Calculated properties

We ran DFT-r2SCAN on Hf3ZrTi2Au3Cu3 in Cmm2, orthorhombic and found that its lattice constant a is 4.714 Å, its lattice constant b is 14.15 Å, its lattice constant c is 6.216 Å, its density is 12.04 g/cm³, its mean distance to the nearest neighbour is 2.738 Å and its shortest distance from Hf to its first shell of neighbours is 2.744 Å. When corundum-type Ti2O3 in R-3c is calculated with HSEsol, the lattice constant a is 5.135 Å and the lattice constant c is 13.427 Å. Experimentally, it has a = 5.158, c = 13.611 Å (corundum, 296 K). When SnTe in Pnma (+0.8% biaxial strain in the (100) plane) is calculated with r²SCAN+rVV10, the lattice constant a is 12.22 Å, the lattice constant b is 4.461 Å, the lattice constant c is 4.815 Å, the density is 6.232 g/cm³, the mean distance to the nearest neighbour is 2.952 Å and the shortest distance from Te to its first shell of neighbours is 2.952 Å. As measured, unstrained SnTe (cubic, Fm-3m) has a density of 6.445 g/cm³ (298 K). When Lu2ScAlO6 in C2/m, monoclinic is calculated with DFT-HSE06, the lattice constant a is 9.278 Å, the lattice constant b is 5.366 Å and the lattice constant c is 5.309 Å. When MgCr2O4 in Fd-3m is calculated with RPBE, the lattice constant a is 8.469 Å. Experiment gives it a = 8.333 Å (picrochromite, spinel, 299 K, X-ray diffraction). When body-centered cubic Ar (pressurized to 2 GPa) is calculated with HSE06+D3, the lattice constant a is 3.969 Å, the density is 2.122 g/cm³, the mean distance to the nearest neighbour is 3.437 Å, the shortest distance from Ar to its first shell of neighbours is 3.437 Å, the longest distance from Ar to its first shell of neighbours is 3.437 Å and the change in volume is -26.99 %. In the lab, Ar (fcc, Fm-3m) at ambient pressure shows a density of 1.771 g/cm³ (0 K). We ran DFT-r2SCAN on ScTe in P63/mmc (at 4.5 GPa) and found that its lattice constant a is 4.042 Å, its lattice constant c is 13.54 Å, its density is 5.979 g/cm³, its mean distance to the nearest neighbour is 2.862 Å, its shortest distance from Sc to its first shell of neighbours is 2.840 Å and its longest distance from Sc to its first shell of neighbours is 2.928 Å. In experiments on ScTe (P63/mmc) at ambient pressure, a = 4.097, c = 13.602 Å (293 K, diffraction). In experiments on ScTe (hexagonal, P63/mmc) at ambient pressure, the density is 5.65 g/cm³ (298 K). We ran r²SCAN+D3(BJ) on ordered Hf0.5Zr0.5Se1.75Te0.25 in Cm, monoclinic (under uniaxial strain of +1% in the [001] direction) and found that its lattice constant a is 26.04 Å, its lattice constant b is 3.784 Å, its lattice constant c is 6.637 Å, its density is 6.413 g/cm³, its mean distance to the nearest neighbour is 2.691 Å and its shortest distance from Zr to its first shell of neighbours is 2.670 Å. When Ca2SnO4 in Pbam, orthorhombic is calculated with DFT-HSE06, the lattice constant a is 5.746 Å, the lattice constant b is 9.757 Å, the lattice constant c is 3.266 Å, the density is 4.767 g/cm³, the mean distance to the nearest neighbour is 2.153 Å and the shortest distance from O to its first shell of neighbours is 2.025 Å. As measured, Ca2SnO4 (Pbam) has a = 5.75, b = 9.699, c = 3.266 Å (orthorhombic Pb2PtO4-type, powder XRD, on the paper's own axes). When RbMnP in P4/nmm, tetragonal is calculated with DFT-PBEsol (remark: doubtful: the run may have ended in a false, metastable or unconverged electronic or spin state), the lattice constant a is 3.771 Å. Measurements on RbMnP (P4/nmm) find a = 4.266 Å (powder, 12.5 K, neutron diffraction). When Hg5ZnSe5Te in P3, trigonal (+3% (0001) biaxial strain) is calculated with DFT-r2SCAN, the lattice constant a is 7.765 Å, the lattice constant c is 6.982 Å, the density is 7.245 g/cm³, the mean distance to the nearest neighbour is 2.637 Å, the shortest distance from Zn to its first shell of neighbours is 2.493 Å and the longest distance from Zn to its first shell of neighbours is 2.524 Å. We ran r²SCAN+D3(BJ) on O substituting for S in TaS2 in R-3m (3.12% O) (remark: doubtful: the cells may differ in a second way, such as a distortion that only some of them made, so their differences needn't come from the stated change) and found that its lattice constant a is 3.351 Å, its lattice constant c is 18.21 Å and its change in volume per atom is -0.362 %. When Cs2Cd2PBi in P4mm, tetragonal is calculated with DFT-r2SCAN, the lattice constant a is 4.806 Å, the lattice constant c is 8.922 Å, the density is 5.886 g/cm³, the mean distance to the nearest neighbour is 3.145 Å and the mean distance from Bi to its 4 nearest neighbours is 3.002 Å. When Cs in Fm-3m, cubic is calculated with vdW-DF-cx, the lattice constant a is 7.619 Å. When Fe2Pd3Au in Cmmm, orthorhombic is calculated with DFT-PBEsol, the lattice constant a is 3.865 Å, the lattice constant b is 11.53 Å, the lattice constant c is 3.799 Å, the density is 12.32 g/cm³, the mean distance to the nearest neighbour is 2.643 Å and the mean distance from Fe to its 12 nearest neighbours is 2.698 Å. We ran r²SCAN+rVV10 on rhombohedral graphite (C) in R-3m, rhombohedral and found that its lattice constant a is 2.457 Å, its lattice constant c is 9.999 Å, its density is 2.288 g/cm³, its mean distance to the nearest neighbour is 1.419 Å, its shortest distance from C to its first shell of neighbours is 1.419 Å and its longest distance from C to its first shell of neighbours is 1.419 Å. Experimentally, it has a = 2.46 Å (3R graphite). Experimentally, C (hexagonal diamond (lonsdaleite, 2H), P63/mmc) has a density of 3.52 g/cm³ (theoretical density from lattice constants). When a Si atom occupying an O lattice site (SiO) (4-fold site) in fergusonite YNbO4 (1 out of 16) is calculated with DFT-HSE06, the lattice constant a is 7.153 Å, the lattice constant b is 11.30 Å, the lattice constant c is 5.025 Å, the mean distance from the doped site to its nearest neighbour is 1.774 Å and the change in volume per atom is 6.053 %. We ran DFT-HSE06 on cubic Na2WO4 and found that its lattice constant a is 9.161 Å. In the lab, Na2WO4 (Fd-3m) shows a = 9.13 Å (spinel, 298 K). We ran DFT-r2SCAN on a Nb atom occupying a Zr lattice site (NbZr) in YZr2Ga9 in P4/mmm, tetragonal (1 out of 4) and found that its lattice constant a is 4.132 Å, its lattice constant c is 12.33 Å, its mean distance from the doped site to its 12 nearest neighbours is 2.872 Å and its change in volume per atom is -1.059 %. We ran DFT-HSE06 on RbKSrCr2O8 in R3m, rhombohedral and found that its lattice constant a is 5.744 Å, its lattice constant c is 21.60 Å, its density is 3.585 g/cm³, its mean distance to the nearest neighbour is 1.864 Å, its shortest distance from Cr to its first shell of neighbours is 1.603 Å and its longest distance from Cr to its first shell of neighbours is 1.634 Å. When FrCsPb2F6 in Fm-3m, cubic (-0.8% (111) biaxial strain) is calculated with DFT-HSE06, the lattice constant a is 9.734 Å, the density is 6.369 g/cm³, the mean distance to the nearest neighbour is 2.631 Å, the shortest distance from Pb to its first shell of neighbours is 2.434 Å, the longest distance from Pb to its first shell of neighbours is 2.434 Å and the strain normal to the (111) plane is 0.963 %. When Mg7Si4O14(OH)2 in C2, monoclinic is calculated with DFT-PBEsol, the lattice constant a is 10.222 Å, the lattice constant b is 11.621 Å, the lattice constant c is 5.677 Å and the cell angle β is 126.56 degrees. When a Ru atom occupying a Co lattice site (RuCo) (site 3 of 5) in Fe7Co5PdNi in P4mm, tetragonal (10% Ru doping) is calculated with DFT-PBEsol, the lattice constant a is 2.787 Å, the lattice constant c is 20.71 Å, the mean distance from the doped site to its 8 nearest neighbours is 2.476 Å and the change in volume per atom is 1.551 %. We ran r²SCAN+rVV10 on WTa3Te8 in P-6m2, hexagonal (pressurized to 8 GPa) and found that its lattice constant a is 3.528 Å, its lattice constant c is 26.25 Å, its density is 10.26 g/cm³, its mean distance to the nearest neighbour is 2.735 Å, its shortest distance from W to its first shell of neighbours is 2.704 Å and its longest distance from W to its first shell of neighbours is 2.704 Å. When Cs2Ba3(P2O7)2 in P2_12_12_1, orthorhombic is calculated with DFT (LDA), the lattice constant a is 8.863 Å, the lattice constant b is 9.373 Å and the lattice constant c is 18.405 Å. Experimentally, it has a = 9.017, b = 9.606, c = 18.689 Å (296 K, diffraction, on the paper's own axes). We ran DFT-r2SCAN on a Cd atom occupying a Ga lattice site (CdGa) (site 1 of 3) in ordered Ga0.5Al0.5As in P3m1, trigonal (1 out of 12) and found that its lattice constant a is 4.005 Å, its lattice constant c is 19.88 Å, its mean distance from the doped site to its 4 nearest neighbours is 2.586 Å and its change in volume per atom is 0.816 %. When Cs2PbZn2S4 in C2/m, monoclinic is calculated with DFT-HSE06, the lattice constant a is 16.02 Å, the lattice constant b is 4.113 Å, the lattice constant c is 8.180 Å, the density is 4.795 g/cm³, the mean distance to the nearest neighbour is 2.668 Å and the β of the conventional cell is 109.9 °.